Task: estimate the r2SCAN with hybrid band edges result for amorphous Al0.6Si0.4O1.03N0.44 on GaN (remark: a learned potential made the glass).
Answer: VBM of GaN relative to Al0.6Si0.4O1.03N0.44 0.623 eV

Task: estimate the DFT-r2SCAN result for rhombohedral Ba2CaSbO6 (space group R-3, no. 148).
Answer: O-site μ_spin magnitude (incl. SOC) 0.16 μB and spin contribution to the total magnetic moment with SOC 1.00 μB per formula unit

Q: What does DFT-r2SCAN give for monoclinic MnScN2 (space group P21/c, no. 14)?
A: The largest atom-resolved magnetic moment is 3.20 μB, the saturation magnetic polarisation J_s is 0.00 T, the magnitude of the spin polarisation P at the Fermi energy is 0.00 % and the energy gain of the FM state over the most stable alternative spin configuration is -99 meV per magnetic atom.

Task: estimate the DFT-r2SCAN result for antiperovskite Lu3InN (space group Pm-3m).
Answer: imaginary dielectric function ε_2 (interband only) at 0.5 eV 0.00, imaginary dielectric function ε_2 (interband only) at 0.75 eV 0.00, imaginary dielectric function ε_2 (interband only) at 1 eV 0.00, imaginary dielectric function ε_2 (interband only) at 1.25 eV 1.6, imaginary dielectric function ε_2 (interband only) at 1.5 eV 12 and imaginary dielectric function ε_2 (interband only) at 2 eV 23

Task: estimate the DFT-PBEsol result for Mn3Co2Ni7 (space group Pmmm).
Answer: total magnetic moment per atom 1.13 Bohr magnetons per atom

Q: What does DFT-HSE06 give for Sn3Mg2Se2Te3 (space group Immm) (+1.5% biaxial strain in the (001) plane, other dimensions held)?
A: The computed direct band gap is 0.835 eV, the energy relative to the unstrained structure is 4.399 meV per atom and the average in-plane stress (tensile positive) is 1.647 GPa.

When Rb2S (Fm-3m) is measured, the volume is 37.31 Å³/atom (diffraction).
Q: What does OFR2 give for tetragonal Rb2S (space group P42/mnm, no. 136)?
A: The mean atomic volume is 45.6 Å3/atom.

Q: What does DFT-r2SCAN give for Re on Si's site in amorphous Si2N2O (mean over sites) (remark: the same calculation in HSE06 failed its lab check in oxides; a learned potential made the glass)?
A: The ε(2+/+) − E_v is -0.28 eV, the ε(+/0) − E_v is 0.78 eV and the ε(0/-) − E_v is 2.03 eV.

As measured, ZrO2 (P21/c) has a band gap of 5.5 eV.
Q: What does r2SCAN+D3(BJ) give for monoclinic ZrO2 (space group P21/c, no. 14)?
A: The computed band-gap energy is 4.16 eV.

Q: What does DFT-PBEsol give for orthorhombic B4AlSb3As2 (space group Imm2, no. 44) (+2.25% [001] uniaxial strain) (remark: without LO-TO splitting)?
A: The top zone-centre optical mode is 615 1/cm.

Task: estimate the DFT-r2SCAN result for the Mössbauer hyperfine parameters of 193Ir in tetragonal Zr3Fe2Ir (space group P4/mmm, no. 123).
Answer: chemical isomer shift of Ir relative to iridium metal 1.47 mm/s

Q: What does DFT-r2SCAN give for the (1 1 0) surface plane of orthorhombic MgAl2SnN4 (space group Pmn21, no. 31)?
A: The surface formation energy is 1.90 J/m2.

Q: What does r2SCAN+U give for beta-CrAsO4 (T/K = 300)?
A: The 3rd-order/2nd-order force ratio in percent for thermal displacements with classical statistics is 15, the percent 4-phonon contribution to τ⁻¹ of heat-carrying phonons is 3 and the percentage contribution of tunneling to thermal conductivity is 2.

Task: estimate the r2SCAN+D3(BJ)-ATM result for rhombohedral SrTeSO6 (space group R3, no. 146).
Answer: low-frequency dielectric constant 4.1

Task: estimate the DFT-HSE06 result for P-4m2 InGaP2(112) [zincblende (110)] on P-4m2 AlInP2(112) [zincblende (110)], fit 2 (remark: not checked against measurements).
Answer: VBM of InGaP2 relative to AlInP2 0.25 eV and CBM of InGaP2 relative to AlInP2 -0.14 eV

Q: What does DFT-HSE06 give for rhombohedral CsPt(PO4)2 (space group R-3, no. 148)?
A: The computed spin-resolved band gap (one channel) is 4.11 eV.

Task: estimate the r2SCAN+rVV10 result for Cs3Sr2PaS6 (space group C2/m).
Answer: VBM-referenced center of mass of the occupied S 3p partial DOS -0.99 eV

Q: What does GLLB-SC give for trigonal CdZn5Se4Te2 (space group P31m, no. 157) ((0001) plane strained biaxially by -1.6%)?
A: The directionally averaged hole effective mass (harmonic mean) is 0.280 m_0.

Task: estimate the DFT-r2SCAN result for a neutral Ca vacancy in orthorhombic CaTiN2 (space group Pmmn, no. 59) (calcium chemical potential at its upper limit).
Answer: formation energy without structural relaxation 7.09 eV and change in net magnetic moment 0.0 μB

Task: estimate the RPA@r2SCAN result for ScZrAl (space group I4mm) (remark: doubtful: it includes the strain energy of another functional's geometry).
Answer: formation energy -0.32 eV/atom

Task: estimate the r2SCAN+D3(BJ) result for monoclinic ordered SnS1.5Se0.5 (space group Cm, no. 8).
Answer: computed direct band gap 1.576 eV

Q: What does MACE-MPA-0 (machine-learned potential) give for cubic ordered Ge0.125Si0.875 (space group P-43m, no. 215) (ε = +2.4% along [111], all other strain components zero)?
A: The energy relative to the unstrained structure is 5.993 meV per atom and the longitudinal stress in uniaxial tension (+) or compression (−) is 3.764 GPa.

Task: estimate the DFT-r2SCAN result for tetragonal Sc3Ir2Pt (space group P4/mmm, no. 123) (remark: metallic, and in good metals electrons carry most of the heat).
Answer: bulk modulus divided by modulus of rigidity 2.56, v_l 4.70 km/s, shear wave velocity 2.38 km/s, mean acoustic wave velocity 2.67 km/s, characteristic Debye temperature Θ 309 K and minimum lattice contribution to the thermal conductivity 0.80 W/m-K

Q: What does EAM (force field) give for PtAl7 (space group P2/m)?
A: The G_VRH is 39.37 GPa, the Young's modulus (Voigt–Reuss–Hill average) is 102.7 GPa, the Poisson's ratio (Voigt–Reuss–Hill average) is 0.304, the speed of sound (longitudinal, polycrystalline) is 5.277 km/s, the isotropic aggregate V_S is 2.800 km/s and the Θ_D (elastic) is 370.7 K.